Simulation summary

## BaIr2BeB (barium iridium beryllium boride) (space group #107)
DFT-r2SCAN results
bulk elastic modulus: 96 GPa

## Ni5SiSb (space group #123)
DFT-r2SCAN results
bulk elastic modulus: 189 GPa

## LaScPd (space group P4/nmm)
DFT-r2SCAN results
bulk elastic modulus: 67 GPa

## MnPt2Sn4 (space group R-3m)
DFT-r2SCAN results
bulk elastic modulus: 94 GPa

## PuFeAl (space group C2/m)
DFT-r2SCAN results
bulk elastic modulus: 81 GPa

## ZrTaAg intermetallic (space group #129)
DFT-r2SCAN results
bulk elastic modulus: 136 GPa

## BaAu2SnSe4 (barium gold tin selenide) (space group #20)
r2SCAN+rVV10 results
bulk elastic modulus: 34 GPa

## Mg8PdZn2 (space group C2/m)
DFT-r2SCAN results
bulk elastic modulus: 50 GPa

## ScInSeS (space group R3m)
DFT-r2SCAN results
bulk elastic modulus: 31 GPa

## TaPd2 intermetallic (space group #71)
DFT-r2SCAN results
bulk elastic modulus: 225 GPa

## ZrNb2Sb (zirconium niobium antimonide) (space group #63)
DFT-r2SCAN results
bulk elastic modulus: 146 GPa

## calcium selenate (space group #62)
DFT-r2SCAN results
bulk elastic modulus: 40 GPa

## Y8NiCu2 intermetallic (space group #12)
DFT-r2SCAN results
bulk elastic modulus: 53 GPa

## K12TaO6 (potassium tantalum oxide) (space group #148)
DFT-r2SCAN results
bulk elastic modulus: 4 GPa

## YV2Al4 intermetallic (space group #139)
DFT-r2SCAN results
bulk elastic modulus: 102 GPa

## CaMgPd intermetallic (space group #62)
r2SCAN+rVV10 results
bulk elastic modulus: 56 GPa

## tantalum monoboride (space group #225), at the lattice parameters of TaC
DFT-r2SCAN results
bulk elastic modulus: 358 GPa
experiment: unstrained TaB (Cmcm): bulk modulus = 302 GPa (compression measurement)

## Zr5Ge3 (space group P63/mcm)
DFT-r2SCAN results
bulk elastic modulus: 129 GPa

## CoPtGe8 (cobalt platinum germanide) (space group #21)
PET-OMat-S (machine-learned potential) results
bulk elastic modulus: 74 GPa

## Cs4RbAuO2Te (space group P4/mmm)
SevenNet-0 (machine-learned potential) results
bulk elastic modulus: 16 GPa

## NdEr3S6 (neodymium erbium sulfide) (space group #11)
DFT-r2SCAN results
bulk elastic modulus: 80 GPa

## LaNiZnN (space group P4/nmm)
DFT-r2SCAN results
bulk elastic modulus: 118 GPa

## Mo2InC (molybdenum indium carbide) (space group #160)
PET-OMAD-S (machine-learned potential) results
bulk elastic modulus: 166 GPa

## NbSbO5 (space group #129)
PET-MAD-S 1.6 (machine-learned potential) results
bulk elastic modulus: 101 GPa

## SrAu6In4 intermetallic (space group #174)
DFT-r2SCAN results
bulk elastic modulus: 74 GPa

## Bi2GeO5 (space group #36)
r2SCAN+D4 results
bulk elastic modulus: 74 GPa

## Mn2Fe2Ni2GaAl (space group #115)
DFT-r2SCAN results
bulk elastic modulus: 153 GPa

## SrZn3Ti4O12 (space group Im-3)
DFT-r2SCAN results
bulk elastic modulus: 219 GPa

## Nb3V3B4 (space group Amm2)
DFT-r2SCAN results
bulk elastic modulus: 256 GPa

## Ni3SbSn2 (space group #191)
SevenNet-l3i5 (machine-learned potential) results
bulk elastic modulus: 108 GPa

## ZnCd3Hg2Se4Te2 (space group #8)
Stillinger-Weber (force field) results
bulk elastic modulus: 50 GPa

## TlInSiF6 (space group #225)
r2SCAN+rVV10 results
bulk elastic modulus: 27 GPa